Simulation summary

* xenotime-type LuPO4: GGA-PBEsol minimum optical phonon frequency ω_min at the Γ point (imaginary modes negative) 112.5 cm⁻¹, mean coefficient of linear thermal expansion at T = 300 K 4.560 ppm/°C, linear thermal expansivity normal to the c-axis at 300 K 4.192 ppm/°C, CTE ∥ c at 300 K 5.295 ppm/°C, Gruneisen gamma at 300 K 0.864, Cp at 300 K 100.98 J/(mol K) [expt.: linear thermal expansion coefficient 6.2 10⁻⁶/K (zircon, 293 to 1273 K, dilatometer), linear thermal expansion coefficient 6 10⁻⁶/K (in the basal plane, 298 to 1273 K, high-temperature powder XRD), linear thermal expansion coefficient 7.25 10⁻⁶/K (zircon, along c, 298 to 1273 K, high-temperature XRD), heat capacity 99.72 J/(mol K) (298.15 K, fit to adiabatic and drop calorimetry)]
* LaFe2P2 (I4/mmm): GGA-PBEsol minimum optical phonon frequency ω_min at the Γ point (imaginary modes negative) 133.4 cm⁻¹, mean coefficient of linear thermal expansion at T = 300 K 7.782 ppm/°C, Gruneisen gamma at 300 K 1.208, Cp at 300 K 110.70 J/(mol K), entropy at 298.15 K 126.95 J/(mol K)
* GaInBP3 (P3m1, No. 156): PET-OMAD-S (machine-learned potential) minimum optical phonon frequency ω_min at the Γ point (imaginary modes negative) 48.67 cm⁻¹, mean coefficient of linear thermal expansion at T = 300 K 5.486 ppm/°C, linear thermal expansivity normal to the c-axis at 300 K 7.000 ppm/°C, CTE ∥ c at 300 K 2.459 ppm/°C, Gruneisen gamma at 300 K 0.736, Cp at 300 K 125.88 J/(mol K)
* cubic Li2S, at 10 GPa: GGA-PBE minimum optical phonon frequency ω_min at the Γ point (imaginary modes negative) 428.3 cm⁻¹, mean coefficient of linear thermal expansion at T = 300 K 10.96 ppm/°C, Gruneisen gamma at 300 K 1.036, Cp at 300 K 58.20 J/(mol K), entropy at 298.15 K 48.93 J/(mol K) [expt.: Li2S (Fm-3m) at ambient pressure: standard entropy 61 J/(mol K) (298 K)]
* calcite-type ScBO3 (R-3c, No. 167): GGA-PBEsol minimum optical phonon frequency ω_min at the Γ point (imaginary modes negative) 175.2 cm⁻¹, mean coefficient of linear thermal expansion at T = 300 K 4.686 ppm/°C, Gruneisen gamma at 300 K 0.879, Cp at 300 K 80.00 J/(mol K), entropy at 298.15 K 69.30 J/(mol K) [expt.: linear thermal expansion coefficient 1.24 10⁻⁶/K (calcite type, in the basal plane, 298 K)]
* NiAs-type PtSn (P63/mmc): PET-OMAD-S (machine-learned potential) minimum optical phonon frequency ω_min at the Γ point (imaginary modes negative) 79.42 cm⁻¹, mean coefficient of linear thermal expansion at T = 300 K 9.897 ppm/°C, linear thermal expansivity normal to the c-axis at 300 K 12.61 ppm/°C, CTE ∥ c at 300 K 4.474 ppm/°C, Gruneisen gamma at 300 K 1.956, Cp at 300 K 49.26 J/(mol K) [expt.: heat capacity 50.2 J/(mol K) (298.15 K)]
* tetragonal rutile SnO2, at 3 GPa: GGA-PBEsol minimum optical phonon frequency ω_min at the Γ point (imaginary modes negative) 89.42 cm⁻¹, mean coefficient of linear thermal expansion at T = 300 K 2.805 ppm/°C, linear thermal expansivity normal to the c-axis at 300 K 2.286 ppm/°C, CTE ∥ c at 300 K 3.844 ppm/°C, Gruneisen gamma at 300 K 0.661, Cp at 300 K 56.01 J/(mol K) [expt.: SnO2 (P42/mnm) at ambient pressure: linear thermal expansion coefficient 4 10⁻⁶/K (in the basal plane, 295 K), Grüneisen parameter 0.88; SnO2 (cassiterite, P42/mnm) at ambient pressure: linear thermal expansion coefficient 3.92 10⁻⁶/K (single crystal, along c, 313 K), heat capacity 52.59 J/(mol K) (298 K); SnO2 (tetragonal, P42/mnm) at ambient pressure: linear thermal expansion coefficient 4 10⁻⁶/K]
* BPS4 (I-4, No. 82): GGA-PBEsol minimum optical phonon frequency ω_min at the Γ point (imaginary modes negative) 133.2 cm⁻¹, one-third of the trace of the high-frequency dielectric tensor 6.615, mean coefficient of linear thermal expansion at T = 300 K 8.763 ppm/°C, Gruneisen gamma at 300 K 0.570, Cp at 300 K 117.54 J/(mol K), entropy at 298.15 K 124.44 J/(mol K)
* AuCu3-type YIn3 (Pm-3m): PET-OMAD-S (machine-learned potential) minimum optical phonon frequency ω_min at the Γ point (imaginary modes negative) 93.84 cm⁻¹, mean coefficient of linear thermal expansion at T = 300 K 20.47 ppm/°C, Gruneisen gamma at 300 K 2.156, Cp at 300 K 101.48 J/(mol K), entropy at 298.15 K 177.68 J/(mol K) [expt.: linear thermal expansion coefficient 18.2 10⁻⁶/K (293 K, X-ray diffraction)]
* InGaAl2N4 (P-42m, No. 111): GGA-PBEsol minimum optical phonon frequency ω_min at the Γ point (imaginary modes negative) 152.8 cm⁻¹, mean coefficient of linear thermal expansion at T = 300 K 3.494 ppm/°C, Gruneisen gamma at 300 K 0.781, Cp at 300 K 137.44 J/(mol K), entropy at 298.15 K 120.48 J/(mol K)
* Pt2Ga3 (P-3m1, No. 164): PET-OMAD-S (machine-learned potential) minimum optical phonon frequency ω_min at the Γ point (imaginary modes negative) 84.76 cm⁻¹, mean coefficient of linear thermal expansion at T = 300 K 12.35 ppm/°C, Gruneisen gamma at 300 K 2.079, Cp at 300 K 122.90 J/(mol K), entropy at 298.15 K 199.95 J/(mol K)
* ZnGeN2 (R-3m, No. 166): DFT-LDA minimum optical phonon frequency ω_min at the Γ point (imaginary modes negative) 97.65 cm⁻¹, mean coefficient of linear thermal expansion at T = 300 K 11.67 ppm/°C, linear thermal expansivity normal to the c-axis at 300 K 10.73 ppm/°C, CTE ∥ c at 300 K 13.55 ppm/°C, Gruneisen gamma at 300 K 2.300, Cp at 300 K 80.24 J/(mol K)
* alpha-LiMgP: GGA-PBEsol minimum optical phonon frequency ω_min at the Γ point (imaginary modes negative) 307.2 cm⁻¹, mean coefficient of linear thermal expansion at T = 300 K 14.17 ppm/°C, Gruneisen gamma at 300 K 1.190, Cp at 300 K 65.37 J/(mol K), entropy at 298.15 K 64.74 J/(mol K)
* SrCd2Sb2 (P-3m1): GGA-PBEsol minimum optical phonon frequency ω_min at the Γ point (imaginary modes negative) 42.74 cm⁻¹, mean coefficient of linear thermal expansion at T = 300 K 14.49 ppm/°C, Gruneisen gamma at 300 K 1.340, Cp at 300 K 124.45 J/(mol K), entropy at 298.15 K 240.05 J/(mol K)
* NaMgAs (P4/nmm, No. 129): GGA-PBEsol minimum optical phonon frequency ω_min at the Γ point (imaginary modes negative) 89.48 cm⁻¹, mean coefficient of linear thermal expansion at T = 300 K 23.25 ppm/°C, linear thermal expansivity normal to the c-axis at 300 K 27.08 ppm/°C, CTE ∥ c at 300 K 15.59 ppm/°C, Gruneisen gamma at 300 K 1.437, Cp at 300 K 72.45 J/(mol K)
* L12 YPd3 (Pm-3m): PET-OMAD-S (machine-learned potential) minimum optical phonon frequency ω_min at the Γ point (imaginary modes negative) 126.5 cm⁻¹, mean coefficient of linear thermal expansion at T = 300 K 12.94 ppm/°C, Gruneisen gamma at 300 K 2.212, Cp at 300 K 98.80 J/(mol K), entropy at 298.15 K 152.68 J/(mol K)